Crystal & Symmetry & Case & Theory & Remark & E$_{form}$ [eV/atom] & expt. \\
\hline
BaMn$_{2}$Si$_{2}$O$_{7}$ & #15 & - & r²SCAN+U & - & -2.87 & - \\
Nb$_{12}$CuSn$_{3}$ & #47 & - & r²SCAN & - & -0.13 & - \\
TlTiTaO$_{5}$ & #62 & - & r²SCANh & - & -2.81 & - \\
ZrNi5 & P6/mmm & - & r²SCAN & - & -0.27 & ZrNi5 (F-43m): formation enthalpy -0.3625 eV/atom (powder, calorimetry) \\
Sr$_{3}$Sb$_{2}$Te$_{2}$S$_{4}$ & #166 & - & r²SCAN+rVV10 & - & -1.42 & - \\
SiGeS4 & I-4 & 1 + 1 superlattice & WC & - & -0.50 & - \\
Rh$_{4}$BeSi$_{2}$ & #123 & - & r²SCAN & - & -0.88 & - \\
BaAgF$_{6}$ & #166 & - & r²SCAN-L & doubtful: it includes the strain energy of another functional's geometry & -2.16 & - \\
MnTi$_{5}$(PO$_{4}$)$_{6}$ & #1 & - & r²SCAN+U & - & -2.77 & - \\
Cr$_{2}$Mo$_{2}$Te$_{5}$ & #2 & - & r²SCAN+rVV10 & - & -0.33 & - \\
Hg2Mg2S3Te & P4mm & - & r²SCAN & - & -0.75 & - \\
Ga2Te3 & Imm2 & - & r²SCAN+rVV10 & - & -0.37 & Ga2Te3 (α, F-43m): formation enthalpy -239 kJ/mol, or -0.495 eV/atom \\
Ti$_{4}$Rh$_{7}$Si$_{6}$ & #229 & - & r²SCAN & - & -0.93 & - \\
C$_{22}$H$_{16}$Cd$_{2}$N$_{6}$O$_{8}$ & #2 & - & r²SCAN+rVV10 & - & -0.32 & - \\
Zr$_{2}$IrCo$_{3}$ & #166 & - & AM05 & doubtful: it includes the strain energy of another functional's geometry & -0.49 & - \\
Pd2AlGa & P4/mmm & 3 + 3 superlattice & HSE & - & -0.90 & - \\
Er$_{5}$S$_{7}$ & #12 & - & r²SCAN & - & -2.39 & - \\
CaSnN2 & I-42d & - & r²SCAN & - & -0.56 & - \\
Ta$_{4}$Au & #69 & - & r²SCAN & - & -0.05 & - \\
AlZr3Ti2 & P4/mmm & - & GGA-PBEsol & - & -0.10 & - \\
α-La$_{2}$S$_{3}$ & - & - & r²SCAN & - & -2.52 & formation enthalpy -1287 kJ/mol, or -2.668 eV/atom (orthorhombic) \\
Cs$_{2}$ScBr$_{5}$ & #107 & - & r²SCAN+rVV10 & - & -2.01 & - \\
HfSn$_{2}$PtSe$_{8}$ & #156 & - & r²SCAN+rVV10 & - & -0.72 & - \\
RuPt & #164 & - & MS-B86bl & - & 0.00 & - \\
Pd$_{6}$Cu$_{2}$Ge & #12 & - & GGA-PBEsol & - & -0.24 & - \\
Ca$_{2}$LiPt$_{4}$Ge$_{3}$ & #115 & - & MACE-MPA-0 (machine-learned potential) & - & -0.82 & - \\
PdIn$_{6}$ & #123 & - & LDA+SOC & - & -0.13 & - \\
CoSbSe & P213 & - & r²SCAN & - & -0.27 & - \\
SrIrSi & #198 & - & r²SCAN & - & -0.79 & - \\
LaAg$_{2}$MnCl$_{8}$ & #2 & - & r²SCAN+U+rVV10 & - & -1.48 & - \\
La$_{4}$Sb$_{3}$Se & #13 & - & r²SCAN+rVV10 & - & -1.72 & - \\
Cd$_{2}$HgSeTe$_{2}$ & #8 & - & GGA-PBEsol & - & -0.34 & - \\